{"formula": "cubic barium fluoride", "xc": "revPBE+D3", "lattice constant a [Å]": 6.255, "experimental value": "a = 6.2 Å (cubic, 300 K)"}
{"formula": "Sr2YbNbO6", "sg": "P21/c", "xc": "PBEsol", "lattice constant a [Å]": 5.753, "cell length b [Å]": 5.823, "cell length c [Å]": 9.954, "interaxial angle β [deg]": 125.08, "experimental value": "a = 5.79, b = 5.817 Å (295 K, neutron powder diffraction, on the paper's own axes)"}
{"formula": "LiPoSeS", "sg": "F222", "xc": "PBEsol", "remark": "doubtful: the k-mesh, or the interpolation on it, may be too coarse", "lattice constant a [Å]": 8.133, "cell length b [Å]": 8.164}
{"formula": "Ce2O2S", "sg": "P-3m1", "case": "(0001)-plane biaxial strain: +3%", "xc": "PBEsol", "lattice constant a [Å]": 4.024, "cell length c [Å]": 6.530, "density [g cm⁻³]": 6.242, "average distance from each atom to its closest neighbor [Å]": 2.417, "shortest S–X distance (X in the first shell) [Å]": 2.955, "d_max from S to its first coordination shell [Å]": 2.955, "experimental value": "unstrained Ce2O2S (hexagonal, P-3m1): a = 4, c = 6.82 Å, density 6 g/cm³ (298 K)"}
{"formula": "BaB6", "sg": "Pm-3m", "case": "La substituting for Ba, 1 in 4", "xc": "r2SCAN", "lattice constant a [Å]": 4.234, "average distance from the dopant site to its 24 nearest neighbors [Å]": 3.111, "relative change in mean atomic volume [%]": -2.377}
{"formula": "rock-salt BaSe", "sg": "Fm-3m", "xc": "r2SCAN", "lattice constant a [Å]": 6.668, "experimental value": "a = 6.59 Å (powder, X-ray diffraction)"}
{"formula": "beta-tungsten diphosphide", "case": "lithium substitutional on tungsten (LiW), 25% Li doping", "xc": "r2SCAN", "lattice constant a [Å]": 3.147, "cell length b [Å]": 11.36, "cell length c [Å]": 5.078, "average distance from the dopant site to its 7 nearest neighbors [Å]": 2.590, "relative change in mean atomic volume [%]": 2.312}
{"formula": "K2AgIn3Se6", "sg": "C2/c", "xc": "PBE", "lattice constant a [Å]": 11.916, "cell length b [Å]": 11.900, "cell length c [Å]": 21.767, "interaxial angle β [deg]": 98.23}